According to MACE-MPA-0 (machine-learned potential), In₂Sc₂YN₅ in R3m (+1.5% uniaxial strain along [0001]) has a volume of 13 Å³/atom.
According to HSE06, GaBa₂SbO₆ in Fm3̄m has a volume of 13 Å³/atom.
At the r2SCAN level, MgTiAgAu in F-43m shows a volume of 17 Å³/atom.
According to r²SCAN+rVV10, SnAg₂F₆ in P3̄1m has a volume of 15 Å³/atom.
At the LDA level, AuCu3-type Pt₃Y shows a volume of 16 Å³/atom. In the lab, it shows a volume of 16.84 Å³/atom (diffraction).
At the PBEsol level, Be2Ge2PSbAs2 in C2 (remark: doubtful: it relaxed to a cell whose proportions differ from the given one's by over 8%) shows a volume of 20 Å³/atom.
According to HSE06, TiZr8 in P6/mmm has a volume of 22 Å³/atom.
According to PBEsol, GaNiFeMn in F4̄3m (at 10 GPa) has a volume of 11 Å³/atom.